Na2Cd2O3 (P21/c)
functional: r2SCAN meta-GGA
average volume per atom: 15.2 Å3/atom

Y3FeInS7 (P6_3)
functional: GGA-PBEsol
average volume per atom: 20.0 Å3/atom

ScRuPdAl (Pmmm)
functional: r2SCAN meta-GGA
average volume per atom: 15.1 Å3/atom

AgRu7 (P4/mmm)
functional: GFN1-xTB (tight binding)
average volume per atom: 14.7 Å3/atom

Ca3Cu12RhSn16O48 (P1)
functional: HSE06 hybrid DFT
average volume per atom: 11.2 Å3/atom

Sr3Hg9TeS11 (P1)
functional: r2SCAN+rVV10
average volume per atom: 26.1 Å3/atom

tetragonal Heusler Rh2FeSn
functional: rev-vdW-DF2
average volume per atom: 14.9 Å3/atom

MgHg4Se4Te (I-4m2), +1.2% biaxial strain in the (001) plane
functional: r2SCAN meta-GGA
average volume per atom: 30.1 Å3/atom

Y2LuAlO6 (R-3)
functional: GGA-PBEsol
average volume per atom: 12.0 Å3/atom

InMo3Se3 (P6_3/m)
functional: r2SCAN meta-GGA
average volume per atom: 22.8 Å3/atom

Ag3InSn3Bi (Pmm2), under an applied pressure of 4.5 GPa
functional: MACE-MPA-0 (machine-learned potential)
average volume per atom: 22.9 Å3/atom

CoPt7 (Fm-3m), +1% biaxial strain in the (001) plane
functional: GGA-PBEsol
average volume per atom: 14.7 Å3/atom

Zr2Pt9Ge (P4/mmm)
functional: r2SCAN meta-GGA
average volume per atom: 15.9 Å3/atom

K5AuAs2 (R-3m)
functional: r2SCAN meta-GGA
average volume per atom: 31.7 Å3/atom
experimental value: K5AuAs2 (P63/mmc): volume 34.15 Å³/atom (diffraction)

Cs2RbInF4 (P2/m)
functional: HSE12s
average volume per atom: 24.7 Å3/atom

BaMgO2 (P4/nmm), under an applied pressure of 12 GPa
functional: rigid-ion Morse (force field)
average volume per atom: 13.7 Å3/atom

LuMoO4Br (P-1), +1.6% [001] uniaxial strain
functional: GGA-PBEsol
average volume per atom: 17.1 Å3/atom

NaTaF6 (P4_2/mcm)
functional: PET-MAD-S 1.6 (machine-learned potential)
average volume per atom: 13.7 Å3/atom

Ru3Co3Cu2 (Pmm2)
functional: r2SCAN meta-GGA
remark: doubtful
average volume per atom: 12.3 Å3/atom

Ag3Sn (Fm-3m)
functional: r2SCAN meta-GGA
average volume per atom: 19.0 Å3/atom
experimental value: Ag3Sn (Pmmn): volume 18.49 Å³/atom (diffraction)

MnSn2 (I4/mcm)
functional: GGA-PBEsol
average volume per atom: 18.8 Å3/atom
experimental value: volume 19.94 Å³/atom (157 K, diffraction)

Ba2Sr2Ni8CrV7O32 (P1)
functional: r2SCAN+U
average volume per atom: 12.0 Å3/atom

ScRhPtAu (Pmmm)
functional: r2SCAN meta-GGA
average volume per atom: 16.0 Å3/atom

ZnGaAsS (R3m), (0001) plane strained biaxially by +0.8%
functional: HSE06 hybrid DFT
average volume per atom: 21.8 Å3/atom

Ta2NbSi2 (P4/mbm)
functional: optB88-vdW
average volume per atom: 16.0 Å3/atom

ordered CuSn0.5Si0.5As2 (I-42m)
functional: PET-OMAD-S (machine-learned potential)
average volume per atom: 21.7 Å3/atom

CeCoGe3 (I4mm)
functional: r2SCAN meta-GGA
average volume per atom: 18.1 Å3/atom
experimental value: volume 18.34 Å³/atom (diffraction)

Lu2HSe (P4/nmm)
functional: r2SCAN meta-GGA
average volume per atom: 19.0 Å3/atom

BaCeMn2O6 (P4/mmm)
functional: MACE-MPA-0 (machine-learned potential)
average volume per atom: 12.5 Å3/atom

Pd12Cu6Te (R-3)
functional: r2SCAN meta-GGA
average volume per atom: 14.3 Å3/atom

OsRuP4 (P2/m)
functional: r2SCAN meta-GGA
average volume per atom: 14.7 Å3/atom

ScTiRh6 (P4/mmm)
functional: r2SCAN meta-GGA
average volume per atom: 14.4 Å3/atom